Simulation summary

Formula  Symmetry  Case  Theory  Remark  Result  lab value
intermetallic FrPtTl  C2/m  -  DFT-r2SCAN  -  mean Fr Bader volume 41.5 Å^3; mean Pt Bader volume 30.0 Å^3; mean Tl Bader volume 32.3 Å^3  -
LiGaGe-type LiZnSb  -  -  r2SCAN shifted to the HSE06 gap  -  static refractive index n(0) 3.69; electronic contribution to the dielectric constant 13.6; index of refraction n for 589 nm light 4.52; Δn(λ → ∞) 0.115; 589 nm birefringence 0.240; direct optical absorption onset E_onset at 1 μm⁻¹ 1.54 eV  -
intermetallic BaZn4Sn12  Im-3  -  DFT-r2SCAN  -  imaginary part of the interband dielectric function at 3 eV 14; imaginary part of the interband dielectric function at 5 eV 4.2  -
BaSrAuGe3  Fmmm  -  DFT-r2SCAN  -  D(E_F) with spin-orbit interaction 0.15 per eV per atom  -
rhombohedral BiAlO3  R3c  hydrogen in an interstitial position (H_i)  DFT-HSE06  -  (+/-) charge transition level above the VBM 3.81 eV; (+/-) charge transition level below the CBM 0.33 eV  -
strontium chromium oxide (SrCrO4)  Cmcm  -  DFT-HSE06  -  theoretical direct band gap 3.89 eV; theoretical electronic band gap E_g with SOC included 3.89 eV  SrCrO4 (P21/c): band gap 2.44 eV (powder, UV-visible diffuse reflectance)
NaVP2S6  Fdd2  -  r2SCAN shifted to the HSE06 gap  -  theoretical absorption threshold measured from the band-gap energy 0.09 eV; direct optical absorption onset E_onset at 10 μm⁻¹ 3.31 eV; optical absorption coefficient for vertical transitions at a wavelength of 589 nm 0.00 per μm; ideal solar cell efficiency for a 0.5 μm thick absorber with direct absorption only 9.7 %  -
Ba2ScSbO6  Fm-3m  holes  HSE06 + SOC  -  highest power factor normalised by the relaxation time at 300 K 34 ×10¹⁰ W/(m K² s); highest power factor normalised by the relaxation time at 600 K 60 ×10¹⁰ W/(m K² s); highest power factor normalised by the relaxation time at 900 K 73 ×10¹⁰ W/(m K² s)  -
K2Bi(CO3)(PO4)  P21/m  -  DFT-r2SCAN  -  principal component of the electric field gradient at the potassium site 0.83 ×10²¹ V/m²; electric field gradient asymmetry η at the potassium nucleus 0.71; unsigned quadrupole coupling constant (QCC) of K 1.21 MHz; highest pure quadrupole resonance frequency of potassium 0.655 MHz; principal component of the electric field gradient at the bismuth site -24.8 ×10²¹ V/m²; electric field gradient asymmetry η at the bismuth nucleus 0.58  -
intermetallic TiPd3Al2  P4/mmm  -  DFT-r2SCAN  -  elastic constant C11 198 GPa; elastic constant C12 148 GPa; elastic constant C13 148 GPa; elastic constant C33 217 GPa; elastic constant C44 89.4 GPa; elastic constant C66 77.8 GPa  -
calcium palladium antimonide (Ca2Pd4Sb3)  Cmce  -  DFT-r2SCAN  -  principal component of the electric field gradient at the calcium site 1.31 ×10²¹ V/m²; electric field gradient asymmetry η at the calcium nucleus 0.64; unsigned quadrupole coupling constant (QCC) of Ca 1.29 MHz; highest pure quadrupole resonance frequency of calcium 0.264 MHz  -
potassium cerium yttrium sulfide (K3CeY2S6)  C2/m  -  r2SCAN+rVV10  -  m_e* along b 0.74 m0; effective mass m_n* for electrons 7° away from the a axis 0.75 m0; electron effective mass at 7° from the normal to the ab plane 0.79 m0  -
rubidium sodium ytterbium fluoride (Rb2NaYbF6)  R-3  -  DFT-r2SCAN  -  principal component of the electric field gradient at the rubidium site 0.27 ×10²¹ V/m²; electric field gradient asymmetry η at the rubidium nucleus 0.01; unsigned quadrupole coupling constant (QCC) of Rb 0.877 MHz; highest pure quadrupole resonance frequency of rubidium 0.438 MHz; principal component of the electric field gradient at the sodium site 0.022 ×10²¹ V/m²; electric field gradient asymmetry η at the sodium nucleus 0.03  -
AgPSe3  C2/m  conduction-band electrons  r2SCAN + SOC  The undoped crystal's own electrons and holes change the coefficient by 10 μV/K or more up to 10¹⁹ per cm³ at 900 K, and the second set's often at heavier doping and lower temperature too. Those values hang on the gap, and on giving electrons and holes the same relaxation time. r2SCAN usually makes a gap too narrow. HSE06 gives these bands a gap of 1.53 eV  thermopower S with 1e+18 carriers/cm³ at 600 K -686 uV/K; thermopower S with 1e+19 carriers/cm³ at 600 K -489 uV/K; thermopower S with 1e+20 carriers/cm³ at 600 K -297 uV/K; thermopower S with 1e+21 carriers/cm³ at 600 K -126 uV/K  -
bismuth aluminum oxide (Bi3Al5O12)  Ia-3d  -  DFT-r2SCAN  -  electronic contribution to the dielectric constant 4.54; ε_ionic 30.6; index of refraction 2.13; birefringence Δn 0.000; reflectance R (hν < E_g) 0.130; electronic polarisability 29.8 Å³ per formula unit  -
cesium silver aluminum telluride (Cs2AgAl3Te6)  C2/c  temperature: 300  DFT-r2SCAN  -  lattice thermal conductivity along the most conductive direction at 300 K (BTE, r2SCAN) 0.59 W/(m K); average LTC at 300 K excluding isotope scattering, from r2SCAN Boltzmann transport calculations 0.47 W/(m K); four-phonon contribution to the total scattering rate of heat-carrying phonons at 300 K (BTE, r2SCAN) 16.5 %; phonon mean free path at which the normalized cumulative κ_L reaches 0.5 (BTE with r2SCAN, T = 300 K) 24.8 nm; κ_L along a at 300 K (BTE, r2SCAN) 0.59 W/(m K); b-axis lattice thermal conductivity at 300 K from the Boltzmann transport equation with r2SCAN 0.57 W/(m K)  -